Crystal	Symmetry	Case	expt.	Functional	V/N [Å³/atom]
CsLiP2O6	Fdd2	-	volume = 15.28 Å³/atom (diffraction)	r2SCAN	15.3
ceria (CeO₂)	-	biaxial ε∥ = -3%, (110) plane	unstrained CeO2 (Fm-3m): volume = 13.19 Å³/atom (295 K, diffraction)	r2SCAN	13.0
TlCoGaF₆	C2, #5	-	-	r2SCAN+U	16.2
WMoPt₄	P4/mmm, #123	-	-	r2SCAN	15.3
C₆H₆ClN₅	P2₁, #4	-	volume = 11.12 Å³/atom (298 K, diffraction)	r2SCAN+rVV10	10.6
LaCN₂Br	P2₁/m, #11	-	-	SevenNet-0 (machine-learned potential)	17.2
BaSi2	P4332	-	BaSi2 (P-3m1): volume = 25.20 Å³/atom (diffraction)	r2SCAN+rVV10	25.2
Na₃Sc₃CrO₈	R3̄m, #166	-	-	r2SCAN+U	12.0
Sc3BiN2	P63/mmc	-	-	r2SCAN	15.5
Ga₂Ta₃W₃N₉	P31m, #157	-	-	r2SCAN	13.3
MgCuLa	P-62m	-	-	r2SCAN	24.8
V₄Se₇S	P3m1, #156	spin-restricted	-	r2SCAN+D3(BJ)	19.4
KNaMnO₂	Cccm, #66	-	-	r2SCAN+U	15.5
Rb₃NbF₇	Cm, #8	-	-	r2SCAN	19.6
Al₃SbAs₂	P3̄m1, #164	P3m1 chemical order, 33% hetero-pairs	-	PBEsol	19.8
Ni₁₅PtZn₄	P4/mmm, #123	-	-	r2SCAN	11.2